## SrScSn (space group P4/nmm)
PBEsol results
B<sub>0</sub>: 41 GPa

## LaHfPt (space group P4/nmm)
r2SCAN results
CIELAB lightness L*: 76
CIELAB a*: 0.00
CIELAB b*: 3
colour coordinate C* (CIELAB): 3

## LaZn3As3 (space group R-3)
r2SCAN results
energy above the convex hull: 0.0 meV atom⁻¹
crystal binding energy relative to isolated atoms: 3.14 eV per atom
volumetric mass density: 5.85 g/cm^3

## Mg<sub>4</sub>Rh<sub>2</sub>SnGe (space group P-6m2)
r2SCAN results
number of electrons in occupied 4d states per Rh atom: 8.7
centroid of the occupied Rh 4d PDOS (E<sub>F</sub> = 0): -2.45 eV
number of electrons in occupied 5s states per Sn atom: 1.5
centroid of the occupied Sn 5s PDOS (E<sub>F</sub> = 0): -7.99 eV
number of electrons in occupied 5p states per Sn atom: 3.4
centroid of the occupied Sn 5p PDOS (E<sub>F</sub> = 0): -3.11 eV

## Ba<sub>4</sub>OF<sub>6</sub> (space group P4<sub>2</sub>/nmc), at 300 K
r2SCAN results
third-order force as a percentage of the second-order force for classical thermal displacements: 23
percentage contribution of four-phonon processes to the scattering of heat-carrying phonons: 6
percent of lattice heat conduction due to interband phonon tunneling: 8

## Zn<sub>2</sub>MnTa<sub>2</sub>O<sub>8</sub> (space group C2/c), (010) slab, top layer 2 O, then Zn<sub>2</sub>MnO<sub>2</sub> (out of Zn<sub>2</sub>MnTa<sub>2</sub>O<sub>2</sub>), 2 Ta (out of Zn<sub>2</sub>MnTa<sub>2</sub>O<sub>2</sub>) and 4 O, from the bulk band edges
HSE06 results
surface IP: 6.18 eV

## SrPdPt<sub>3</sub>B (space group P6/mmm)
r2SCAN results
ω<sub>p</sub>: 3.93 eV
v<sub>F</sub>,rms: 5.02 ×10⁵ m/s
λ × ρ<sub>0</sub>: 17.7 ×10⁻¹⁶ Ω m²
ħω_p,min: 3.86 eV
maximum Drude plasma frequency: 4.08 eV
best-axis ρλ: 17.2 ×10⁻¹⁶ Ω m²

## LaAuAs (space group P3m1)
r2SCAN results
ω<sub>p</sub>: 3.48 eV
v<sub>F</sub>,rms: 4.70 ×10⁵ m/s
λ × ρ<sub>0</sub>: 20.2 ×10⁻¹⁶ Ω m²
ħω_p,min: 3.35 eV
maximum Drude plasma frequency: 3.71 eV
best-axis ρλ: 16.9 ×10⁻¹⁶ Ω m²

## As2O5 (space group P63/mmc)
r2SCAN+D3(BJ) results
volume: 16.0 Å³/atom
observed: As2O5 (P212121): volume 12.07 Å³/atom (diffraction)

## LaBi(100) on a Cu<sub>2</sub>ZnSnS<sub>4</sub>(100) substrate
r2SCAN+rVV10 results
remark: this method failed a lab check: work of separation
ideal work of separation: 1.06 J/m^2

## HfZrCuSi<sub>4</sub> (space group Cmcm), (101) slab
r2SCAN results
work function φ: 4.23 eV

## zinc-blende indium(III) phosphide (space group F-43m), substitutional N on the P site paired with a P antisite on the In site
HSE06 results
E<sub>bind</sub> (positive if bound) for p-type limit, E<sub>F</sub> = E<sub>v</sub>: -0.05 eV
E<sub>bind</sub> (positive if bound) for E<sub>F</sub> = E<sub>v</sub> + E<sub>g</sub>/2: 0.04 eV
E<sub>bind</sub> (positive if bound) for n-type limit, E<sub>F</sub> = E<sub>c</sub>: 0.76 eV
E<sub>bind</sub> (positive if bound) for neutral pair from neutral constituents: 0.76 eV

## MnCu2 (space group Pbcm), compare: mixture
LDA results
V<sub>0</sub> (LDA): 10.59 Å³/atom
formation energy in the local density approximation: 0.129 eV per atom
LDA max. site moment: 0.00 μ_B

## BiU2N2 (space group I4/mmm)
r2SCAN results
N(E<sub>F</sub>) including spin-orbit coupling: 0.60 per eV per atom

## B35 CoSn
r2SCAN results
average linear TEC at T = 1000 K: 11.9 ppm/°C
average linear TEC at T = 1300 K: 12.0 ppm/°C

## Pb<sub>2</sub>CdOsO<sub>6</sub> (space group P2<sub>1</sub>/c)
r2SCAN results
absolute value of the spin moment μ<sub>S</sub> at the Os site (SOC included): 0.92 μ_B
net spin magnetic moment including spin–orbit interaction: 1.91 μB per formula unit